Simulation summary

triclinic selenium disulphide in #1; r²SCAN and r²SCAN+rVV10; maximum Pockels coefficient r_max: 7.69 pm/V; (n³r)_max: 86.1 pm/V; maximum electro-optic figure of merit n³r/ε (ε along the field): 15.6 pm/V
triclinic ZnScAlSeTe3 in #1; GGA-PBEsol; formation energy from the elements: -0.6 eV per atom
KTbSiS4 in P21; r²SCAN+rVV10; VB1–VB2 splitting: 0.03 eV
cubic CrIn4 in #229; AM05; mean density of states in a window of roughly ±0.2 eV centred on EF: 0.181 states/eV per atom
tetragonal Co2Ni2GeSi in #99; GGA-PBEsol; mean density of states in a window of roughly ±0.2 eV centred on EF: 1.177 states/eV per atom; spin polarization near the Fermi level: -41.62 %; polycrystalline shear modulus in the Voigt-Reuss-Hill approximation: 49.77 GPa; VRH-averaged elastic modulus E: 138.1 GPa; elastic constant C11: 230.9 GPa; elastic constant C12: 199.9 GPa
CdZnSb3As in P41; r²SCAN; theoretical density: 5.47 g/cm3; energy above the lowest-energy combination of other phases: 37 meV per atom; E_coh per atom: 2.25 eV per atom
tetragonal Ba5Mg4Ga4 in #87; r²SCAN; Bader partial charge averaged over Ba sites: 0.94 e; Bader partial charge averaged over Mg sites: 1.12 e; Bader partial charge averaged over Ga sites: -2.29 e
monoclinic SrAcAlS4 in #11; r²SCAN+rVV10; electron effective mass for density of states calculations: 0.67 m_e; conduction band effective density of states Nc at room temperature: 1.4e+19 cm^-3; splitting between the lowest and second-lowest conduction bands: 1.20 eV; effective mass (holes): 0.71 m_e; density of states effective mass of holes: 2.0 m_e; effective density of states for holes at room temperature: 7e+19 cm^-3
half-Heusler MnCoTe, uniaxially strained by +1.5% along [111]; GGA-PBEsol; min. optical phonon freq. at Γ (imag. as negative): 181.7 1/cm
Fm-3m Cu(100) on P-4m2 InGaP2(001) [zincblende (100)]; r²SCAN+rVV10 (remark: this method failed a lab check: work of separation); ideal work of separation: 1.80 J m-2
monoclinic Cs4Hg3ZnIn2Ga2Te12 in #15; r²SCAN; cell volume per atom: 40 Å³ per atom
tetragonal Sc2AuIn in #123, P = 0.5 GPa; PET-OMat-S (machine-learned potential); min. optical phonon freq. at Γ (imag. as negative): 67.67 1/cm
hexagonal LaIr2Al3 in #191; r²SCAN; formation energy from the elements: -0.8 eV per atom
54R-zinc monosulfide in #160; r²SCAN; cell volume per atom: 20 Å³ per atom; vs measured: volume 19.78 Å³/atom (diffraction)
orthorhombic Ba4In6O13 in #45; r²SCAN; static εr: 17
orthorhombic Sr3FeN3 in #63, at T = 600 K; r²SCAN; 50% quantile of the κL-weighted phonon frequency distribution: 48 1/cm; 90% quantile of the κL-weighted phonon frequency distribution: 143 1/cm